DFT results

| Compound | Symmetry | Case | Theory | Calculated energy gap [eV] | experimental value |
|---|---|---|---|---|---|
| CoPdAu₂Sn₄ | No. 12 | (010)-oriented surface, 8.3 Å film | WC | 0.0 | - |
| BaO | No. 216 | - | r2SCAN | 2.7 | BaO (cubic, Fm-3m): band gap = 3.8 eV (300 K) |
| ordered VSe₁.₅S₀.₅ | No. 6 | - | r2SCAN+rVV10 | 0.0 | - |
| CuCrS₂ | No. 160 | (11-20)-oriented surface, 5.2 Å film | SCAN | 0.0 | CuCrS2 (R3m): band gap = 0.83 eV (nanostructure, UV-vis-NIR absorption) |
| Ca₃BN₃ | No. 123 | - | DD-RSH-CAM | 1.8 | - |
| CaV4O10 | Pmm2 | - | HSE06 | 1.6 | - |
| Au₂Se₃ | No. 15 | - | HSE06 | 0.5 | - |
| MgF₂ | No. 205 | - | LDA | 7.1 | MgF2 (P42/mnm): band gap = 12.0 eV |